La2GaAl2Pb (space group P-6m2) by DFT-HSE06 -> theoretical band gap 0.0 eV
PdAs2O6 (space group P-31m) by DFT-HSE06 -> theoretical band gap 3.5 eV
Nb8In(100) slab (space group I4/mmm), 19.7 Å film by HSEsol -> theoretical band gap 0.0 eV
Y3Zr3NbN8 (space group R-3m) by DFT-HSE06 -> theoretical band gap 0.0 eV
VPd6Au2 (space group C2/m), +1.5% shear strain between [001] and [010] by DFT-HSE06 -> theoretical band gap 0.0 eV
NaAlTe2 (space group C2) by DFT-HSE06 -> theoretical band gap 2.9 eV
FrBaF3 (space group Pm-3m) by DFT-HSE06 -> theoretical band gap 6.9 eV
Ga3Mo4Se11 (space group P321) by DD-r²SCANH with spin-orbit coupling -> theoretical band gap 1.7 eV
BaSiF6 (space group Fm-3m), +4.5% biaxial strain in the (001) plane by HISS -> theoretical band gap 9.7 eV
BaRuB (space group P4/nmm) by DFT (LDA) -> theoretical band gap 0.0 eV
PbFeO4 (space group P2/c) by r²SCAN+U -> theoretical band gap 0.5 eV
CuHg2Pt2O6 (space group C2/m) by DFT-HSE06 -> theoretical band gap 0.0 eV
BiCu5S4 (space group Pmmn) by DFT-HSE06 -> theoretical band gap 0.6 eV
Ag4S3O3 (space group P1), -2% biaxial strain in the (100) plane by evGW0@r²SCAN (remark: doubtful) -> theoretical band gap 0.6 eV
Ga2TeSe2 (space group Cm) by HSE06+D3(BJ) -> theoretical band gap 0.9 eV
GaNbO4(110) slab (space group I4_1md), 9.3 Å film by DFT-HSE06 -> theoretical band gap 4.2 eV
rhombohedral Sb2Te3 (space group R-3m) by rev-vdW-DF2 -> theoretical band gap 0.0 eV [experiment: band gap 0.3 eV (rhombohedral)]
CsNaMoBr6 (space group P312) by r²SCAN+U+rVV10 -> theoretical band gap 0.9 eV
In6P3AsSb2 (space group P3m1), -1% uniaxial strain along [1-100] by WC -> theoretical band gap 0.0 eV
MgInCr4Se8 (space group F-43m) by DFT-HSE06 -> theoretical band gap 0.0 eV
Sr3Hg2Sn2 (space group Immm) by DFT-PBEsol -> theoretical band gap 0.0 eV
CdBeTe2 (space group Pna21) by DD-RSH-CAM with spin-orbit coupling -> theoretical band gap 2.7 eV
AuSnAs (space group C2) by DFT (LDA) -> theoretical band gap 0.0 eV
MgNiGe (space group I4/mmm) by DFT-r2SCAN -> theoretical band gap 0.0 eV
Zr2InCBi (space group P-3m1) by r²SCAN+rVV10 -> theoretical band gap 0.0 eV
Nb3B2 (space group P4/mbm) by SOGGA -> theoretical band gap 0.0 eV [experiment: band gap 0 eV (metallic, no gap)]
Sc2Pd6B (space group Fm-3m) by v2-sregTM -> theoretical band gap 0.0 eV
Cu2CdGeSe4 (space group P1) by DFT-HSE06 -> theoretical band gap 0.8 eV [experiment: Cu2CdGeSe4 (I-42m): optical gap 1.2 eV (taken as a direct gap, at 300 K, from a Tauc plot of absorption, on a single crystal)]
Nb2Co2InBi (space group I-42d) by DFT-HSE06 -> theoretical band gap 1.1 eV
V3TiRh2 (space group P4mm) by MS-B86bl -> theoretical band gap 0.0 eV
Pt4Ag(100) slab (space group C2/m), 12.2 Å film by DFT-PBEsol -> theoretical band gap 0.0 eV
Mo3S2SeTe3 (space group Cm), at 6 GPa by r²SCAN+rVV10 -> theoretical band gap 0.5 eV